When Mg4Zn3O7 (R-3m) (-1% biaxial strain in the (0001) plane) is calculated with DFT (r2SCAN), the electron effective mass m* is 0.37 mₑ. When arsenopyrite-type FeAsTe (uniaxially strained by -2% along [010]) is calculated with DFT-LDA, the V/N is 17.0 Å3/atom. When a vacancy on the sulfur sublattice (V_S) in ordered SiSe0.5S1.5 (Cm) (2a site at x = 0.89, y = 0, z = 0.1, growth conditions giving the lowest defect formation energy) is calculated with r2SCAN+rVV10 with HSE06 band edges, the formation energy E_f of the defect with charge 0 for a Fermi level at the top of the valence band is 1.55 eV, the formation energy E_f of the defect with charge -1 for a Fermi level at the top of the valence band is 4.75 eV and the formation energy E_f of the defect with charge -2 for a Fermi level at the top of the valence band is 8.63 eV. Experimentally, TiSe (Pnma) has a volume of 17.56 Å³/atom (diffraction). We ran DFT (r2SCAN) on titanium monoselenide (TiSe) (Pnma) and found that its V/N is 17.6 Å3/atom.